According to r²SCAN, Mg3CrN4 (Pmn21) has a volume of 12.0 Å³ per atom.
In experiments on NiSe2 (Pa-3), the volume is 17.65 Å³/atom (diffraction). At the r²SCAN level, marcasite-type NiSe2 shows a volume of 18.6 Å³ per atom.
According to r²SCAN, KNdSiS4 (P21) has a volume of 25.8 Å³ per atom.
When Cs2SiF6 (Fm-3m) is measured, the volume is 19.52 Å³/atom (diffraction). At the r²SCAN level, Cs2SiF6 (#225) shows a volume of 19.5 Å³ per atom.